crystal, space group, system, functional, remark, highest-frequency Γ mode without LO–TO splitting [1/cm], experiment
orthorhombic Ca2ZnTe3, Immm, -, GGA-PBEsol, without LO-TO splitting, 190, -
FeGaSn, F-43m, -, HSEsol, not the ground state; doubtful; without LO-TO splitting, 221, -
Zr2AuGa, P4/mmm, -, PET-OMat-S (machine-learned potential), without LO-TO splitting, 202, -
rhombohedral potassium azide, R-3m, -, WC, without LO-TO splitting, 2089, "KN3 (I4/mcm): highest zone-centre phonon = 2030 cm⁻¹ (powder, IR spectroscopy)"
tetragonal MnIn2, P4/mmm, -, PET-OMat-S (machine-learned potential), without LO-TO splitting, 242, -
AgNb2F12, P-1, -, r2SCAN+rVV10, without LO-TO splitting, 735, -
orthorhombic Ca3SnH2, Cmcm, -, r2SCAN meta-GGA, without LO-TO splitting, 1124, -
orthorhombic Cs3TaTe2Po2, Fmm2, -, optB88-vdW, without LO-TO splitting, 212, -
triclinic Y2Te5O13, P-1, -, r2SCAN+rVV10, without LO-TO splitting, 821, -
monoclinic C14H24N2NiO15P4, C2/c, P = 1 GPa, r2SCAN+rVV10, without LO-TO splitting, 3402, -
rhombohedral Sc2SbTe, R-3m, -, GGA-PBEsol, without LO-TO splitting, 224, -
cubic ZnCo2Te4, Fd-3m, -, r2SCAN meta-GGA, without LO-TO splitting, 263, -
monoclinic yttrium titanium tantalum oxide, P21/c, -, r2SCAN meta-GGA, without LO-TO splitting, 861, -
triclinic Gd3Lu5O12, P1, -, r2SCAN meta-GGA, without LO-TO splitting, 600, -
monoclinic PtSSe, C2/m, -, rVV10, without LO-TO splitting, 308, -
hexagonal TaNbInC, P-6m2, -, HSE06 hybrid DFT, without LO-TO splitting, 668, -
tetragonal LiCa2AsO, P4/mmm, -, MACE-MPA-0 (machine-learned potential), without LO-TO splitting, 445, -
Sr2IrCoSi2, P-4m2, -, SevenNet-0 (machine-learned potential), doubtful: it relaxed to a cell whose proportions differ from the given one's by over 8%; without LO-TO splitting, 370, -
orthorhombic Cu2Si, Immm, -, GGA-PBEsol, without LO-TO splitting, 294, -
tetragonal ordered Ta2Si0.25Ge0.75, P422, -, HSE06 hybrid DFT, without LO-TO splitting, 410, -
cubic Cs2LiTlCl6, Fm-3m, biaxially strained by +1% in the (001) plane, GGA-PBEsol, without LO-TO splitting, 258, -
rhombohedral AuIrSe2, R-3m, -, GGA-PBEsol, without LO-TO splitting, 280, -
trigonal VMo2AlN4, P3m1, -, PET-OMAD-S (machine-learned potential), without LO-TO splitting, 809, -
orthorhombic Ca2IrCuN2, Pmmm, -, MACE-MPA-0 (machine-learned potential), without LO-TO splitting, 672, -